DFT results

According to r²SCAN+rVV10, trigonal Bi4SnTe7 (space group #164) (at 300 K) has a lattice thermal conductivity κ_L of an individual 100 nm crystallite along the a axis of 1.3 W m⁻¹ K⁻¹, a phonon thermal conductivity in the b direction inside one 100 nm grain of 1.3 W m⁻¹ K⁻¹ and a single-grain lattice thermal conductivity κ_l (c axis, 100 nm grain) of 0.37 W m⁻¹ K⁻¹. According to MS2, monoclinic ordered Mg0.5Cd0.5S (space group #8) has a calculated E_gap of 2.53 eV. At the WC level, tetragonal Ba3Zn (space group #123) shows a V/N of 40.0 Å³/atom. At the r²SCAN+rVV10 level, Fr2LiYbCl6 (space group Fm-3m) shows a separation of the valence-band edges of the two spin channels of 0.08 eV. According to r²SCAN+rVV10, monoclinic C7H16B9N (space group #9) has an electron occupation of the 2p subshell per nitrogen atom of 3.4 and an occupied N 2p band center relative to the valence band maximum of -7.43 eV. According to r2SCAN meta-GGA, Ba2SrGe12O27 (space group C2) has a zz component of the Ba electric-field-gradient tensor in its principal axis system of 15.9 ×10²¹ V/m², a quadrupole asymmetry parameter for barium of 0.60, a size of the Ba NMR quadrupolar coupling C_Q of 90.9 MHz, a highest NQR transition frequency for Ba of 48.1 MHz, a zz component of the Sr electric-field-gradient tensor in its principal axis system of 7.99 ×10²¹ V/m² and a quadrupole asymmetry parameter for strontium of 0.67. At the r²SCAN+rVV10 level, HgIn(01-12)/AlN(11-20) (remark: this method failed a lab check: work of separation) shows a work of interfacial separation of 0.945 J m⁻². At the r²SCAN+D3(BJ) level, a nanosheet of monoclinic ordered ZrS0.5Se0.5Te (space group #6) (1 layer) shows a mean NN distance of 2.697 Å, a separation of the outermost nuclei along the surface normal of 3.357 Å, a cell parameter a of 3.870 Å and a lattice parameter b of 6.693 Å. At the DFT (PBEsol) level, rhombohedral TiCrC2 (space group #166) shows a shear modulus μ of 213 GPa and a Young's modulus of 520 GPa. At the r²SCAN+U+rVV10 level, rhombohedral CsAg4Mn3Cl12 (space group #155) shows a plasma energy ħω_p of 0.60 eV, an rms band velocity at the Fermi level of 0.86 ×10⁵ m/s, a ρ_0λ product of 125 ×10⁻¹⁶ Ω m², a smallest principal plasma frequency of 0.54 eV, a max. plasma freq. of 0.72 eV and a ρ × λ (best axis) of 99.2 ×10⁻¹⁶ Ω m². Experiment gives Cu3SbS4 (I-42m) a thermal conductivity of 2.7 W/(m K) (300 K) and a thermal conductivity of 3.4 W/(m K) (polycrystal, 98% dense, 300 K, laser flash). At the DFT (PBEsol) level, famatinite Cu3SbS4 (space group #121) shows a frequency of the lowest Γ-point optical mode (negative values denote imaginary frequencies) of 75.53 1/cm, an average lattice thermal conductivity at 300 K of 7.279 W m⁻¹ K⁻¹, a κ_lat ⊥ c at 300 K of 7.685 W m⁻¹ K⁻¹ and a mean phonon thermal conductivity κ_ph at 300 K, excluding phonon-isotope scattering of 7.356 W m⁻¹ K⁻¹. Experiment gives SrFeO3 (Pm-3m) a band gap of 0.0 eV (film, ellipsometry). At the r²SCAN+SOC level, cubic perovskite SrFeO3 (space group Pm-3m) (+1.5% uniaxial strain along [001]) shows a calculated E_gap of 0.00 eV.